Experimental results

Researchers measured Na2P2H12C2NClO8 (P21/m, 56 atoms per cell, 298 K, diffraction) and found that its cell volume V is 576.1 Å³.
Researchers measured Gd2Fe17 (R-3m, hexagonal axes, 57 atoms per cell, diffraction) and found that its cell volume V is 785 Å³.
When Cs3V2Br9 (P63/mmc, 28 atoms per cell) is measured, the cell volume V is 912.4 Å³.
When CoCO3 (calcite type, R-3c, hexagonal axes, Z = 6) is measured, the cell volume V is 281.6 Å³.
When YF3 (Pnma, 16 atoms per cell, diffraction) is measured, the cell volume V is 191.4 Å³.
Researchers measured PrSi2 (tetragonal, ThSi2 type, I41/amd, Z = 4) and found that its cell volume V is 242.7 Å³.
When TaSi2 (hexagonal, P6222, Z = 3, reaction layer in SiC/Ta/SiC diffusion-bonded joint, X-ray diffraction) is measured, the cell volume V is 129.1 Å³.
When LiMgN (MgAgAs type, F-43m, 12 atoms per cell) is measured, the cell volume V is 124.6 Å³.